Computed values

r²SCAN predicts that trigonal LaPdIrO6 in P-31c has an electron DOS mass mde of 14 m_0, an effective density of states at the conduction band edge at 300 K of 1.3e+21 cm^-3, an energy of the next same-spin conduction band above the lowest conduction band of 0.00 eV, an effective hole mass of 13 m_0, a valence-band density-of-states effective mass of 14 m_0 and an effective density of states at the valence band edge at 300 K of 1.3e+21 cm^-3.
r²SCAN predicts that tetragonal IrCuGe4 in I4/mcm has an ε″ (interband, 0.5 eV) of 23, an ε″ (interband, 0.75 eV) of 31, an ε″ (interband, 1 eV) of 35, an ε″ (interband, 1.25 eV) of 31, an ε″ (interband, 1.5 eV) of 32 and an ε″ (interband, 2 eV) of 32.
DD-r2SCANH with spin-orbit coupling predicts that orthorhombic barium disilicate (BaSi2O5) in Pnma has a theoretical electronic band gap of 8.82 eV.
r²SCAN predicts that the (10-11) face of rhombohedral Ag3AuS2 in R32 (Ag termination above S) has a half the trace of the surface stress tensor (tensile positive) of 0.2 N/m.
GGA-PBEsol gives trigonal IrCo4Ag3 in P3m1 a formation enthalpy of 0.20 eV atom⁻¹.
optB88-vdW gives cubic Sr2ScNbO6 in Fm-3m a lowest q = 0 optical phonon frequency ν_opt (minus sign if imaginary) of -145.7 cm⁻¹.
Experiment gives bulk Cu2GeS3 (Cc) a band gap of 1.65 eV (powder, 295 K, quantum-efficiency edge). HSE predicts that the (1 0 0) face of orthorhombic copper germanium sulfide (Cu2GeS3) in Cmc21 (11.0 Å thick film) has a theoretical lowest direct band-gap energy E_dir of 1.993 eV.
r²SCAN predicts that tetragonal Y2AuGa7 in P4mm has a V/N of 19.2 A^3/atom.
Measurements on AgGaS2 (I-42d) find a volume of 21.15 Å³/atom (diffraction). r2SCAN+rVV10 gives orthorhombic silver gallium sulfide (AgGaS2) in Pna21 a V/N of 21.3 A^3/atom.
In the lab, TaC (fcc, Fm-3m) shows a density of 14.5 g/cm³. GGA-PBEsol gives hexagonal tantalum carbide (TaC) in P63/mmc a density of 14.68 g/cc, a decomposition energy (negative if stable) of 10 meV/atom and a DOS at the Fermi level of 0.19 per eV per atom.
r²SCAN gives trigonal FeCo4Al in P3m1 a modulus of rigidity (G) of 106 GPa and a modulus of elasticity of 268 GPa.
r²SCAN predicts that rhombohedral BaPdGe2 in R-3m has an EFG Vzz (Ba) of -1.92 ×10²¹ V/m², a Ba-site field-gradient asymmetry parameter of 0.00, a Ba NQCC (absolute value) of 10.9 MHz, a highest-frequency Ba NQR line of 5.46 MHz, an EFG Vzz (Pd) of 4.75 ×10²¹ V/m² and a Pd-site field-gradient asymmetry parameter of 0.00.
r2SCAN+rVV10 shifted to the HSE06 gap predicts that triclinic C12H15N3S in P-1 has a n(589 nm) at 39° from the a axis of 1.70, a n(589 nm) at 53° from the a axis of 1.80 and a refractive index at 589 nm at 35° to the c axis of 2.00.
GGA-PBEsol gives triclinic Mg4SiGe3N8 in P1 a V/N of 11.5 A^3/atom.
SevenNet-l3i5 (machine-learned potential) gives tetragonal CaPt2Al in P4/mmm a VRH shear modulus G of 22.43 GPa, a Young's modulus E in the Hill approximation of 63.36 GPa, an elastic tensor component C11 of 124.3 GPa, an elastic tensor component C12 of 120.1 GPa, an elastic tensor component C13 of 101.3 GPa and an elastic tensor component C33 of 203.0 GPa.
r²SCAN predicts that Sr3Ir2In3 in C2/m has a formation enthalpy of -0.46 eV atom⁻¹.
r2SCAN+U gives monoclinic V3O4F2 in P21 an E_hull of 9 meV/atom and a density of 4.44 g/cc.
r2SCAN+rVV10 predicts that monoclinic AgHgI in Pm has a theoretical lowest direct bandgap of 0.90 eV and a theoretical band gap including spin-orbit coupling of 0.65 eV.
r2SCAN+rVV10 gives triclinic ordered BaSe1.5S0.5 in P1 a stiffness matrix element C44 of 8.0 GPa, a stiffness matrix element C55 of 21.5 GPa, a stiffness matrix element C66 of 11.8 GPa, a stiffness matrix element C14 of -2.4 GPa, a stiffness matrix element C15 of -0.2 GPa and a stiffness matrix element C16 of -0.3 GPa.
HSE06+SOC gives holes in ilmenite sodium antimonate in R-3 (remark: The holes are so heavy that they may hop rather than move in bands, which the calculation assumes) a thermopower S with 1e+18 carriers/cm³ at 600 K of 905 μV/K, a thermopower S with 1e+19 carriers/cm³ at 600 K of 707 μV/K, a thermopower S with 1e+20 carriers/cm³ at 600 K of 508 μV/K and a thermopower S with 1e+21 carriers/cm³ at 600 K of 311 μV/K.
DD-RSH-CAM predicts that V_Mg in tetragonal MgCdZn2Se4 in I-42m (remark: further charges may be stable) has a transition level (+2/0) above Ev of 0.88 eV, a transition level (+2/0) below Ec of 2.21 eV, a transition level (0/-2) above Ev of 1.34 eV and a transition level (0/-2) below Ec of 1.74 eV.
r²SCAN gives tetragonal Ti2Ru5AlB2 in P4/mbm a plasma energy of 3.63 eV, a √⟨v_F²⟩ of 3.44 ×10⁵ m/s, a ρ0λ product of 14.9 ×10⁻¹⁶ Ω m², a lowest plasma frequency ωp of 2.48 eV, a maximum plasma energy ħω_p of 5.22 eV and a ρ × λ (best axis) of 8.48 ×10⁻¹⁶ Ω m².
r²SCAN predicts that monoclinic Ca2FeN2 in C2/m has a mean force-constant self-term for Ca of 121 N/m, a mean force-constant self-term for Fe of 253 N/m and a mean force-constant self-term for N of 173 N/m.
optPBE-vdW predicts that trigonal Pd2Ga2Al in P-3m1 has a N(E) within ~0.4 eV of EF of 0.268 states/eV per atom.